DFT results

C14H14I2N2O2Pt (#14) | r2SCAN+rVV10 | nearest neighbours (H–C): 1.08 Å | nearest neighbours (C–O): 1.22 Å | nearest neighbours (N–C): 1.34 Å | nearest neighbours (C–C): 1.38 Å | nearest neighbours (N–Pt): 2.02 Å | nearest neighbours (Pt–I): 2.62 Å
Ag3Zn2Ga4 (#156) | DFT (r2SCAN) | theoretical band gap: 0.00 eV
C12H20Cl2CuN4O12 (#2) | r2SCAN+rVV10 | formation energy: -0.14 eV per atom
K6RaBr8 (#225) | r2SCAN+rVV10 | distance to the next valence band: 0.00 eV
ErOI (P4/nmm) | HSE06+D3 (remark: 4f levels left out) | theoretical least direct gap: 4.53 eV | theoretical band gap with spin-orbit coupling: 4.02 eV
C30H30HgN4 (P-1) | r2SCAN+rVV10 | mean Bader charge (N): -1.29 e | mean Bader charge (H): 0.04 e | mean Bader charge (Hg): 0.60 e | mean Bader charge (C): 0.12 e
2H-CuScO2 (#194) | DFT (r2SCAN) | mean static permittivity: 12.0 | mean polar phonon: 69 meV | mean phonon: 43 meV
LaNi2Cu10 (#69) | DFT (r2SCAN) | colour CIELAB (L*): 82 | colour CIELAB (a*): -1 | colour CIELAB (b*): 4 | colour CIELAB (C*): 4
Mg3Y4Bi (R-3m) | WC | density of states within about 0.2 eV of the Fermi level: 0.797 states/eV per atom
GaAl2As2Bi (Cm) | DFT (r2SCAN) | theoretical band gap: 0.56 eV
Y3Mg3PdCuAu (#174) | DFT (r2SCAN) | bulk modulus: 72 GPa
Be3N2 (#206), (1 1 1) face, outermost layer 3 Be, subsurface 3 Be and 6 Be, from the bulk band edges | DFT (r2SCAN) | surface ionization energy: 4.67 eV
Ba2PtFeZn6 (#225) | SevenNet-l3i5 (machine-learned potential) | volume: 22.9 Å³ per atom
double perovskite Ba2ScTaO6 (#225), F_O defect | r2SCAN with HSE06 band edges (remark: further charges may be stable) | transition level above valence band (+1/0): 4.65 eV | transition level below conduction band (+1/0): 0.01 eV
TbSF (P4/nmm), at 600 K | DFT (r2SCAN) | lattice thermal conductivity within one 100 nm grain (a): 2.3 W/(m K) | lattice thermal conductivity within one 100 nm grain (b): 2.3 W/(m K) | lattice thermal conductivity within one 100 nm grain (c): 1.8 W/(m K)
SrLaIn2 (#123) | DFT (r2SCAN) (remark: metallic, and in good metals electrons carry most of the heat) | bulk over shear modulus: 1.91 | longitudinal sound speed: 3.44 km/s | transverse sound speed: 1.91 km/s | mean sound speed: 2.13 km/s | Debye temperature: 199 K | minimum lattice thermal conductivity: 0.40 W/(m K)
In6AsSb5 (#1), Ga_In defect (site 3 of 6), 1 in 18 | DFT (LDA) (remark: doubtful: it includes the strain energy of another functional's geometry) | substitution energy: -0.09 eV
Sr2IrCu (#160) | r2SCAN+rVV10 | electrons per atom (filled shells, Ir 5d): 8.7 | band centre from the Fermi level (filled shells, Ir 5d): -1.91 eV | electrons per atom (filled shells, Cu 3d): 9.7 | band centre from the Fermi level (filled shells, Cu 3d): -3.05 eV
CaSnF6 (#149) | DFT (r2SCAN) | field gradient Vzz (F): 11.6 ×10²¹ V/m² | field gradient's asymmetry (F): 0.09
Cu3Co4Ni5 (#25), at 20 GPa | DFT (r2SCAN) | longest distance from Co to its first shell of neighbours: 2.470 Å | change in volume: -8.271 %
Mg2Pd4In3 (#164), neutral Mg_Pd defect (8-fold site), 36-atom cell, from the pure elements | DFT (r2SCAN) (remark: doubtful) | formation energy: 1.01 eV
zinc-blende ZnSe | r2SCAN+rVV10 | shear modulus: 30 GPa | Young's modulus: 78 GPa; vs observed: shear modulus 29.1 GPa, Young's modulus 70.3 GPa
ZrNiRhPt (#47) | DFT (r2SCAN) | electrons per atom (filled shells, Pt 5d): 8.9 | band centre from the Fermi level (filled shells, Pt 5d): -3.87 eV
Nb3Si5As (#5), on the lattice of Nb3Ge5As | PET-OMat-S (machine-learned potential) | lowest optical phonon at the zone centre (negative if imaginary): 131.0 cm⁻¹
Li3In17N18 (Pm) | hybrid DFT (HSE06) | theoretical least direct gap: 0.85 eV
Sr2Au3ZnGe4 (#115) | DFT (r2SCAN) | plasma energy: 4.7 eV | root mean square Fermi speed: 0.74 ×10⁶ m/s | states of both spins at Fermi level: 0.33 per eV per atom | electron phonon coupling lambda: 0.61 | transport electron phonon coupling: 0.58 | phonon energy below which half of the transport coupling lies: 8.2 meV
monoclinic SiAs, conduction-band electrons | HSE06+SOC | highest power factor over relaxation time (300 K): 25 ×10¹⁰ W/(m K² s) | highest power factor over relaxation time (600 K): 70 ×10¹⁰ W/(m K² s) | highest power factor over relaxation time (900 K): 110 ×10¹⁰ W/(m K² s)
Mn2Pd8As (#123) | DFT (r2SCAN) | log moment slope with log volume: 0.23 | hydrostatic bulk modulus: 159 GPa
RbAgS (Cmcm) | r2SCAN+rVV10 | energy above hull: 0.0 meV/atom | cohesive energy: 3.14 eV/atom | density: 4.39 g/cm³
FeTiTaO6 (#102) | r2SCAN+U | density: 6.44 g/cm³ | energy above competing phases: 15 meV/atom
LiSmP4O12 (#15), at 300 K | DFT (r2SCAN) | cubic forces at classical thermal displacements percent of harmonic: 13 | four phonon percent of heat carrying phonons scattering: 14 | tunnelling percent of conductivity: 11
LiInZrBr6 (P-31c) | r2SCAN+rVV10 | mean Bader charge (Li): 0.91 e | mean Bader charge (In): 0.80 e | mean Bader charge (Zr): 2.27 e | mean Bader charge (Br): -0.66 e